DFT results

Calculations on ordered In₀.₅Al₀.₅P₀.₅As₀.₅ (space group Cm) with MVS yield a calculated Eg (direct) of 2.325 eV. With HSE, we obtain for the (110) surface of Pb2SeTe (space group P2/m) (11.5 Å film) a calculated Eg (direct) of 1.090 eV. In the lab, bulk PbSe0.5Te0.5 (alloy, Fm-3m) shows a band gap of 0.3 eV (300 K, optical gap). With HSE, we obtain for SnMgP₂O₈ (space group C2/m) a calculated Eg (direct) of 5.143 eV. Calculations on CaSrNI (space group P3̄m1) with GGA-PBEsol yield a calculated Eg (direct) of 2.017 eV. Calculations on HfSc₂MgO₆ (space group R3) with r²SCAN yield a calculated Eg (direct) of 5.173 eV. With HSE, we obtain for ordered In₀.₅Ga₀.₂₅Al₀.₂₅P (space group I4̄) a calculated Eg (direct) of 2.309 eV. Calculations on AlB₂P₃ (space group P3m1) with HSEsol yield a calculated Eg (direct) of 2.211 eV. Calculations on GaB₂N₂P (space group I4̄m2) (lattice fixed to that of AlB₂N₂P) with vdW-DF2 yield a calculated Eg (direct) of 1.366 eV.